Computed values

| formula | space group | case | measured | method | remark | result |
|---|---|---|---|---|---|---|
| BaIn3 | P63/mmc | - | - | r2SCAN meta-GGA | - | permittivity at 633 nm (ε1) -8.2; permittivity at 633 nm (ε2) 14 |
| film of fergusonite PrNbO4(010) on tetragonal Ga2AsP(100) [zincblende (110)], fit 3 | - | - | - | r²SCAN+rVV10 with HSE06 band edges | 4f levels left out | valence offset (film less substrate) -3.81 eV; conduction offset (film less substrate) -0.326 eV |
| A-site-ordered perovskite Cu3Fe4O12Tm | No. 204 | - | - | r²SCAN+U | - | mean Bader basin volume (Tm) 12.0 Å³; mean Bader basin volume (Cu) 9.2 Å³; mean Bader basin volume (Fe) 7.2 Å³; mean Bader basin volume (O) 10.9 Å³ |
| Ta12RhAuSb2 | Pmm2 | +1.6% biaxial strain in the (001) plane | - | r²SCAN+SOC | - | density of states within about 0.4 eV of the Fermi level 0.755 states/eV per atom; energy relative to the unstrained cell 12.37 meV/atom; mean in-plane stress, positive in tension 6.702 GPa |
| Cs2PdI2Cl4 | I4/mmm | - | - | r2SCAN meta-GGA | - | Frohlich coupling (hole) 4.4; Frohlich coupling (electron) 2.2 |
| CoFeNi5Pt | No. 25 | - | - | WC | - | magnetic moment 1.0 μB per atom |
| Ag6IF12 | R-3 | - | - | r2SCAN meta-GGA | - | states at Fermi level with spin-orbit coupling 0.40 per eV per atom |
| a-Zr–Si–Y–O–N (19.8 at.% Zr, 14 at.% Si, 5.1 at.% Y, 33 at.% O and 28.1 at.% N) | - | - | - | r²SCAN+rVV10 | a learned potential made the glass | density 4.731 g/cm³; Young's modulus 140.773 GPa; mean coordination of the cations 5.360; mean bond length 2.077 Å; formation energy -2.501 eV/atom |
| 3R-WS2 | R3m | +4.5% biaxial strain in the (0001) plane | unstrained WS2 (3R, R3m): smallest direct gap = 2.06 eV (77 K, A exciton transition energy, exciton binding not added) | HSE12s | - | calculated smallest direct gap 1.613 eV |
| CoLaY | No. 71 | +1.6% strain along [100], no Poisson relaxation | - | DFT (PBEsol) | - | density of states within about 0.2 eV of the Fermi level 0.970 states/eV per atom; energy relative to the unstrained cell 1.996 meV/atom; uniaxial stress, positive in tension 1.554 GPa |
| a-Hf31.3Ti2O66.7 | - | - | - | r²SCAN+rVV10 | a learned potential made the glass | electronic dielectric constant 4.40; static dielectric constant 20.2 |
| Mn2Pd6Sb | No. 12 | - | - | r2SCAN meta-GGA | - | quadrupole coupling size (Sb) 56.0 MHz; highest NQR line (Sb) 15.1 MHz |
| Ti2Ru3As2 | R3m | (01-12) surface, ending in As over As and 2 Ru, from the bulk band edges | - | r2SCAN meta-GGA | - | surface ionization energy 5.0 eV |
| AuGa2Mg6 | No. 71 | - | - | r2SCAN meta-GGA | - | mean Bader charge (Mg) 1.46 e; mean Bader charge (Au) -2.98 e; mean Bader charge (Ga) -2.88 e |
| Br4CoMg | No. 12 | - | - | HSE06 hybrid DFT | - | sizes of the largest moments within atomic spheres (Co) 2.68 μB |
| IrSrZn(001) | No. 63 | - | - | r2SCAN meta-GGA | - | work function 3.2 eV |
| Co2TiZn | No. 225 | - | - | r2SCAN meta-GGA | metallic, and in good metals electrons carry most of the heat | bulk over shear modulus 1.70; longitudinal sound speed 5.78 km/s; transverse sound speed 3.32 km/s; mean sound speed 3.69 km/s; Debye temperature 477 K; minimum lattice thermal conductivity 1.3 W/(m K) |
| Co3Cr4O24P6 | No. 2 | - | - | r²SCAN+U | - | mean phonon frequency (Co) 198 cm-1; mean phonon frequency (Cr) 317 cm-1; mean phonon frequency (P) 645 cm-1; mean phonon frequency (O) 534 cm-1 |
| AlGaO4Po | No. 119 | - | - | PET-MAD-S 1.6 (machine-learned potential) | - | volume 19 Å³ per atom |
| Na2CN2 (disodium cyanamide) | No. 12 | - | - | r2SCAN meta-GGA | - | hole mass (along b) 2.8 m_e; hole mass (at 16° from the normal to the bc plane) 3.5 m_e; hole mass (at 16° from c) 4.7 m_e |
| AsGaSeSi | No. 156 | calculated at 300 K | - | r²SCAN+rVV10 | - | lattice thermal conductivity (a) 38 W/(m K); lattice thermal conductivity (b) 38 W/(m K); lattice thermal conductivity (c) 2.2 W/(m K) |
| tetragonal calcium titanate | No. 140 | ε_[110] = -1.5%, uniaxial | unstrained CaTiO3 (I4/mcm): volume = 11.76 Å³/atom (298 K, diffraction) | MACE-MPA-0 (machine-learned potential) | - | volume 11 Å³ per atom |
| cubic Ca(110) deposited on tetragonal InGaP2(112) [zincblende (110)] | - | - | - | r²SCAN+rVV10 with HSE06 band edges | this method failed a lab check: a barrier's change between two metals on one substrate | electron barrier 0.603 eV; hole barrier 1.18 eV |
| Na3O12Pu4 | No. 2 | - | - | r2SCAN meta-GGA | - | electron density of states mass 4.0 m_e; effective density of conduction states at 300 K 2e+20 per cm³; distance to the next conduction band of its spin 0.20 eV; distance to the conduction bottom of the other spin 0.47 eV; hole mass 3.7 m_e; hole density of states mass 3.0 m_e |
| C2GeSi4Sn5 | No. 8 | +2% equibiaxial strain in (001) | - | HSEsol | - | calculated band gap 0.0 eV |
| ClNd2Ni2 | No. 194 | - | - | r2SCAN meta-GGA | 4f moments left out; the magnetic order is undecided | magnetic moment 0.0 μB per atom |
| Pd8InSi2 | C2/m | - | - | r2SCAN meta-GGA | - | resistivity times mean free path along worst axis 15.7 ×10⁻¹⁶ Ω m² |
| Dy3KS4 | No. 194 | - | - | r2SCAN meta-GGA | - | formation energy -2.2 eV per atom |
| AlV2O6F·2H2O | C2/m | - | - | r²SCAN+rVV10 | - | calculated band gap 3.2 eV |
| Ag3Ge3P6Sn2 | No. 217 | Ge vacancy, Δμ at the growth limit of lowest defect ΔHf | - | r²SCAN with HSE06 band edges | further charges may be stable | formation energy with Fermi level at valence band top (charge 0) 1.06 eV; formation energy with Fermi level at valence band top (charge -4) 3.30 eV |
| BaPbTi2O6 | P4mm | 1 + 1 superlattice | - | HSE06 hybrid DFT | - | median energy of the optical transitions 7.958 eV |
| In2GaS | Cmcm | -3% biaxial strain in the (010) plane, other dimensions held | - | PET-OMAD-S (machine-learned potential) | - | energy relative to the unstrained cell 15.21 meV/atom; mean in-plane stress, positive in tension -3.981 GPa |